PET-OMat-S (machine-learned potential) run on tetragonal CsK3In6 (I4mm, tetragonal) finished: cell volume per atom = 40 Å³/atom
r2SCAN+rVV10 run on monoclinic C6H20Cl4N4 (C2/m, monoclinic) finished: cell volume per atom = 9 Å³/atom
OFR2 run on monoclinic Sr2Cd4AlInSi2 (C2, monoclinic), 1 GPa finished: cell volume per atom = 23 Å³/atom
r2SCAN run on Cu5O4F (P2/c) finished: cell volume per atom = 11 Å³/atom
r2SCAN+U run on tetragonal Ba3Fe2O7 (I4/mmm, tetragonal) finished: cell volume per atom = 14 Å³/atom
PBEsol run on Fe2Cu4SeS3 (Cm) finished: cell volume per atom = 13 Å³/atom
r2SCAN run on HfMnCoRh (F-43m) finished: cell volume per atom = 15 Å³/atom
r2SCAN+rVV10 run on monoclinic CaPb2US6 (P21/c, monoclinic) finished: cell volume per atom = 25 Å³/atom
PET-OMat-S (machine-learned potential) run on monoclinic Co4Ir2Ni3 (C2/m, monoclinic) finished: cell volume per atom = 12 Å³/atom
TM run on FrAgCu2Se2 (C2/m), +1% biaxial strain in the (010) plane finished: cell volume per atom = 31 Å³/atom
PET-OMat-S (machine-learned potential) run on tetragonal Pd3Cu (I4/mmm, tetragonal) finished: cell volume per atom = 15 Å³/atom
PBE+U run on alpha-manganese(II) sulfide finished: cell volume per atom = 18 Å³/atom; vs expt.: volume 17.82 Å³/atom (diffraction)